Computed values

* orthorhombic Zn3FeSe4 (#25), carriers: holes: HSE06 with spin-orbit coupling where it matters, averaged at 300 K, over all directions (remark: without spin-orbit coupling) direction-averaged hole mass from HSE06 0.73 mₑ
* orthorhombic Li2O (#62): PBEsol frequency of the lowest Γ-point optical mode (negative values denote imaginary frequencies) 161.1 cm^-1
* monoclinic K3VO2(SO4)2 (#4), holes: r²SCAN with spin–orbit coupling (remark: The holes are so heavy that they may hop rather than move in bands, which the calculation assumes) highest power factor normalised by the relaxation time at 300 K 0.34 ×10¹⁰ W/(m K² s), highest power factor normalised by the relaxation time at 600 K 0.41 ×10¹⁰ W/(m K² s), highest power factor normalised by the relaxation time at 900 K 0.52 ×10¹⁰ W/(m K² s)
* orthorhombic Mn2Zn3Al3 (#47): PBEsol+SOC D(E) averaged from about 0.2 eV below to about 0.2 eV above E_F 0.363 states/eV per atom, highest spin magnetic moment among all atomic sites 2.549 Bohr magnetons, maximum absolute m_orb over all atomic sites 0.018 Bohr magnetons
* tetragonal Ba2Pd7ZnP3 (#119): r²SCAN ρλ along the worst axis 57.7 ×10⁻¹⁶ Ω m²
* monoclinic Li2CoCrO4 (#12): WC net spin moment 0.00 μB per atom
* orthorhombic Nd3NbO7 (#62): r²SCAN (remark: 4f levels left out) energy above the convex hull 0.0 meV atom⁻¹, mass density 6.62 g/cc
* Cu4LiAl (C2/m), -1% uniaxial strain along [001]: r²SCAN a 8.130 Å, cell length b 3.597 Å, length of lattice vector c 5.192 Å, mass density 6.645 g/cc, average nearest-neighbor distance 2.552 Å, distance from lithium to the closest atom in its first coordination shell 2.555 Å
* amorphous Al70Si30 oxide: r²SCAN+rVV10 (remark: a learned potential made the glass) ρ 2.934 g/cc, Young's modulus (Y) 117 GPa, ⟨CN_cation⟩ 4.43, average bond distance 1.761 Å, formation energy E_f -3.11 eV/atom
* orthorhombic NaCu2TaS4 (#40): r²SCAN average volume per atom 24.1 Å³/atom
* tetragonal AuAgIn (#107), (1 1 0) facet, 10.1 Å slab: r²SCAN surface energy γ 0.48 J/m^2
* monoclinic Li3Ag4Fe2Cr3O16 (#8): r²SCAN+U (remark: the magnetic order is undecided) net spin moment 0.04 μB per atom
* tetragonal MgAg3 (#139): r²SCAN dip position in the reflection spectrum 460 nm, reflectance at the local minimum of the reflection spectrum 49 %
* monoclinic HfO2 (P21/c), Nb on Hf's site next to Sc on Hf's site: r²SCAN E(d = 4.54 Å) − E(nearest pair) for q = 0 (lowest found) 0.13 eV
* melt-quenched amorphous zirconium hafnium titanium oxide (Hf/(Zr+Hf+Ti) = 0.12, Ti/(Zr+Hf+Ti) = 0.12): r²SCAN+rVV10 (remark: a learned potential made the glass) phonon heat capacity C_v(500 K) in the harmonic approximation 0.520 kJ/(kg K), phonon heat capacity C_v(600 K) in the harmonic approximation 0.537 kJ/(kg K)
* Ba2BiSbO6 (R-3): r²SCAN phonon free energy F_ph(50 K) 47 meV atom⁻¹, phonon free energy F_ph(100 K) 44 meV atom⁻¹, phonon free energy F_ph(200 K) 28 meV atom⁻¹, phonon free energy F_ph(298 K) 2 meV atom⁻¹, phonon free energy F_ph(600 K) -114 meV atom⁻¹, phonon free energy F_ph(1000 K) -326 meV atom⁻¹
* BaBi4Sn4O15 (Cmc21): r²SCAN average volume per atom 14.3 Å³/atom
* cubic ScMgZn2 (#225): phonons alone in r²SCAN, at 300 K electronic mean free path ℓ at T = 300 K calculated with r²SCAN 13.2 nm
* orthorhombic LaIr (#62): r²SCAN main component V_zz of the EFG tensor at La -8.25 ×10²¹ V/m², EFG asymmetry parameter η at the La site 0.05, size of the La NMR quadrupolar coupling C_Q 41.1 MHz, max. NQR freq. (La) 8.80 MHz
* rhombohedral K2Mn3(HPO3)4 (#166), evaluated at temperature T = 300 K: r²SCAN+U frequency at which the normalised accumulated lattice thermal conductivity reaches 50% 65 cm^-1, frequency at which the normalised accumulated lattice thermal conductivity reaches 90% 156 cm^-1
* orthorhombic BaZnSnS4 (#43): r²SCAN+rVV10 and r²SCAN (remark: signs depend on the cell's orientation) d15 -1.2 pC/N, d24 -0.5 pC/N, d31 1.2 pC/N, d32 -0.6 pC/N, d33 -0.5 pC/N
* monoclinic K2H2P2O6·2H2O (#14): r²SCAN hole eff. mass (c direction) 3.2 mₑ, b-axis hole effective mass 17 mₑ
* a-Ge0.9Zr0.1O2 on ML MoS2: r²SCAN (remark: a learned potential made the glass; this method failed its lab check) mass density of the insulator 3.614 g/cc, high-frequency dielectric constant of the insulator 2.650
* triclinic C4H5N3BrCl (#2): r²SCAN+rVV10 average volume per atom 11.6 Å³/atom [lab value: volume 11.97 Å³/atom (158 K, diffraction)]